Compound  Symmetry  System  Functional  Remark  Result  measured
Ca2MgCu4Ga3  C222, orthorhombic  gold-for-copper substitution (site 2 of 3), on 1 of 12 sublattice sites  HSE06  -  mean density of states in a window of roughly ±0.4 eV centred on EF 0.379 states/eV per atom  -
Mg2Pd2Ga3  C2/m, monoclinic  -  r2SCAN  -  ħΩ_p 5.6 eV; root-mean-square Fermi velocity 0.89 ×10⁶ m/s; N_↑(EF) + N_↓(EF) 0.26 per eV per atom; λ 0.40; electron–phonon transport coupling constant λtr 0.39; phonon energy at 50% of the integrated transport EPC strength λtr 12 meV  -
PrFe2GeC (110)  Cmcm, orthorhombic  -  r2SCAN  -  E_vac − EF 2.8 eV  -
MnPd2  Pnma, orthorhombic  at T = 300 K  r2SCAN  metallic, and in good metals electrons carry most of the heat; the lattice part leaves out scattering by electrons, so may be too high  single-grain lattice thermal conductivity κl (a axis, 100 nm grain) 3.7 W/(m K); lattice contribution to the thermal conductivity along b within one grain of size 100 nm 3.5 W/(m K); intragrain lattice thermal conductivity along c for a grain size of 100 nm 3.2 W/(m K)  -
ZnGa2SnN4  I-4, tetragonal  -  PBEsol  -  cell volume per atom 12 Å3/atom  -
La3AuC  P2_1/m, monoclinic  -  r2SCAN  -  Vzz at the C nucleus -0.49 ×10²¹ V/m²; EFG asymmetry (C) 0.60  -
ordered Mg1.5Hg0.5Pt  P4/mmm, tetragonal  -  r2SCAN  -  mean imaginary part of the interband dielectric function from 800 to 2500 nm 33  -
LiAu2  Cmcm, orthorhombic  -  r2SCAN  -  imaginary part of the interband dielectric function at 3 eV 6.5; imaginary part of the interband dielectric function at 5 eV 4.4  -
K3GdSi2O7  P6_3/mcm, hexagonal  -  HSE06  -  ε_inf 2.58; RI 1.60; double refraction 0.002; sub-bandgap reflectance 0.054; clamped-ion polarisability 16.9 Å³ per formula unit  -
AlB2-type YSi2(10-11)/Mo(110) junction  -  -  r²SCAN+rVV10  -  work per unit area to separate the interface into two free surfaces 3.63 J m-2; d_min (film–substrate) 2.47 Å; work function of YSi2 minus that of Mo -0.47 eV  -
Ni15AlSn4  P4/mmm  -  r2SCAN  -  magnetisation μ0M 0.070 T; degree of spin polarisation at the Fermi energy -50 %  -
BaSi2O4(OH)2·2H2O  P21/c  -  r2SCAN  -  C11 106 GPa; C12 38.1 GPa; C13 35.8 GPa; C22 55.0 GPa; C23 23.0 GPa; C33 86.5 GPa  -
SrMgPdSn2  F222  -  PBEsol  -  mean density of states in a window of roughly ±0.4 eV centred on EF 0.436 states/eV per atom; highest Γ-point phonon frequency of the simulation cell 268.9 cm^-1  -
CoNi7Ge8 (-111)  P-1, triclinic  -  r2SCAN  -  r2SCAN energy change on adsorption of N2 without dissociation -0.60 eV  -
BaPdGe3  I4mm, tetragonal  -  r2SCAN  -  calculated electronic band gap 0.0 eV  -
La2CoRuO8  P-1, triclinic  -  r²SCAN+U  -  Ru 4d orbital occupancy per atom 5.3; normalized first moment of the occupied Ru 4d projected density of states about the VBM -5.22 eV; O 2p orbital occupancy per atom 4.7; normalized first moment of the occupied O 2p projected density of states about the VBM -2.64 eV  -
C2H24Co2N22O8  P-1, triclinic  -  r²SCAN+rVV10  -  VB1–VB2 splitting 0.06 eV  -
FePd2Te2  Ibam  -  r2SCAN  -  calculated electronic band gap 0.0 eV  -
InGeO3  P-31m  -  r2SCAN  -  cell volume per atom 15 Å3/atom  -
TlIn2GaBr4  P2/m, monoclinic  -  r²SCAN + SOC  -  energy separation of the spin-split valence bands 0.00 meV; valence-band spin-splitting coefficient α 0.00 eV Å; spin splitting of the conduction band 0.00 meV; SOC-induced spin-splitting parameter α (conduction band) 0.00 eV Å  -
MgNb2Pd9  P4/mmm  -  r2SCAN  -  ratio of absorption cross-section to particle volume for a small sphere suspended in water at wavelengths of 400 to 700 nm 8.7 μm²/μm³; ratio of absorption cross-section to particle volume for a small sphere suspended in water at wavelengths of 700 to 1350 nm 2.2 μm²/μm³  -
Rb2Fe3IrAs4  C222, orthorhombic  -  PET-OMat-S (machine-learned potential)  -  aggregate shear-wave velocity VS 1.901 km/s; Debye temperature from elastic wave velocities 225.8 K  -
L21 Cu2ZnAl  -  -  r2SCAN  -  plasma energy 8.51 eV; RMS Fermi velocity 14.2 ×10⁵ m/s; ρλ 9.66 ×10⁻¹⁶ Ω m²  -
Ba2P2TeO9 (001)  P-1, triclinic  O-terminated, with Ba beneath  r2SCAN  -  occupied surface-state level above the bulk VBM 0.52 eV; direction-averaged surface stress (tensile positive) 1.1 N/m  -
barium nickel tantalate  P-3m1, trigonal  -  r²SCAN+D4  -  unit cell dimension a 5.746 Å; c-axis length 7.070 Å  a = 5.755, c = 7.075 Å (diffraction)
Sr2AlRuO6  R-3m, rhombohedral  -  r2SCAN  -  Weiss constant θ -511 K  -
Sr2Ni3P4  P-4m2, tetragonal  -  PET-OMat-S (machine-learned potential)  without LO-TO splitting  top zone-centre optical mode 307 cm^-1  -
Sc4RuCu3  P4/mmm, tetragonal  -  r2SCAN  -  ΔEf -0.4 eV per atom  -
hcp cobalt metal  -  -  r2SCAN  -  magnetisation μ0M 1.92 T; degree of spin polarisation at the Fermi energy -68 %  saturation magnetisation 1.8 T (hcp)
CuPt-ordered GaAlAs2  R3m  As vacancy, site 3a at 0 0 0.62  r²SCAN with HSE06 band edges  further charges may be stable  number of singly occupied orbitals in the +3 charge state 0.00; number of singly occupied orbitals in the +1 charge state 0.00; number of singly occupied orbitals in the -1 charge state 0.00; number of singly occupied orbitals in the -2 charge state 1; number of singly occupied orbitals in the -3 charge state 0.00  -
Co2Pd3Fe  Pmm2, orthorhombic  -1% [001] uniaxial strain  EAM (force field)  -  cell volume per atom 13 Å3/atom  -
Zn4SSeTe2  Cm, monoclinic  -3% [010] uniaxial strain  LDA  -  strain-induced change in total energy 5.657 meV atom⁻¹; uniaxial stress (tension positive) -2.576 GPa  -